Simulation summary

Within DFT (r2SCAN), the Ba1 Mg2 O7 Si2(112̄) surface (C2/c, #15) (terminated by Ba (out of BaO) over Ba, O (out of BaO) and 4 O) is found to have a filled surface states above valence top of 0.90 eV, an empty surface states below conduction bottom of 0.44 eV and a tensile surface stress averaged over directions of -0.4 N/m. Cu1 F4 Sr1 (Cmc2₁, #36) was studied in r2SCAN and HSE06, where its largest shear thickness coupling k2 equals 10.1 %, its largest clamped film e31f equals 0.60 C/m² and its largest harvesting figure equals 4.3 GPa. C6H4AgNO2 (P21/c) was studied in r2SCAN+rVV10, where its nearest neighbours (C–H) equals 1.08 Å, its nearest neighbours (C–O) equals 1.24 Å, its nearest neighbours (C–N) equals 1.34 Å, its nearest neighbours (C–C) equals 1.38 Å and its nearest neighbours (Ag–N) equals 2.13 Å. Bi2O2(TeO3) (P1) was studied in r2SCAN+rVV10, where its volume equals 16.2 Å³ per atom. When Bi2O2(TeO3) (Aem2) is measured, the volume is 16.48 Å³/atom (diffraction). C7H4BrNO (P21) was studied in HSE06+BSE, where its binding energy of the lowest direct exciton equals 1.066 eV and its energy of the lowest bright exciton equals 2.687 eV. Pt1 Rh2 Zn3 Zr3 (P6̄2m, #189) was studied in DFT (r2SCAN), where its calculated band gap equals 0.00 eV. Within DFT (r2SCAN), Hf3 Rh1 Zn2 (P4/mmm, #123) is found to have an interband ε2 (0.5 eV) of 56, an interband ε2 (0.75 eV) of 39, an interband ε2 (1 eV) of 28, an interband ε2 (1.25 eV) of 25, an interband ε2 (1.5 eV) of 29 and an interband ε2 (2 eV) of 25. P3 Pt7 Sc1 Sr2 (I4̄m2, #119) was studied in DFT (r2SCAN), where its quadrupole coupling size (Sc) equals 0.912 MHz and its highest NQR line (Sc) equals 0.195 MHz.